Experimental results

Researchers measured C15H15N3O2 (P-1, 70 atoms per cell, 120 K, diffraction) and found that its unit cell volume is 662.1 Å³.

Researchers measured CrSBr (Pmmn, 6 atoms per cell, single crystal, 15 K, synchrotron single-crystal X-ray diffraction) and found that its unit cell volume is 132 Å³.

When Hf (hexagonal, P63/mmc, 2 atoms per cell) is measured, the unit cell volume is 44.87 Å³.

When BaFMgAs (LaOAgS-type (1111) tetragonal, P4/nmm, Z = 2, 293 K, powder XRD) is measured, the unit cell volume is 184.5 Å³.

When CsAsSe2 (P21/c, 32 atoms per cell, 292 K, diffraction) is measured, the unit cell volume is 1088 Å³.

Researchers measured NaZr2P3O12 (R-3c, hexagonal axes, Z = 6, diffraction) and found that its unit cell volume is 1528 Å³.

Researchers measured K2ZrSi3O9 (wadeite, P63/m, 30 atoms per cell, natural mineral, X-ray diffraction) and found that its unit cell volume is 418.6 Å³.

When Cs2TeCl6 (Fm-3m, Z = 4) is measured, the unit cell volume is 1140 Å³.

When Tl2Ba2CaCu2O8 (Bi2212 type, I4/mmm, Z = 2) is measured, the unit cell volume is 437.9 Å³.

When GaSe (hexagonal, c = 32.0 A polytype, P63mc, 16 atoms per cell) is measured, the unit cell volume is 390.7 Å³.

When Th2N2Bi (I4/mmm, 10 atoms per cell, X-ray diffraction) is measured, the unit cell volume is 226.2 Å³.

Researchers measured CoSiO3 (Pbca, Z = 16, diffraction) and found that its unit cell volume is 849.6 Å³.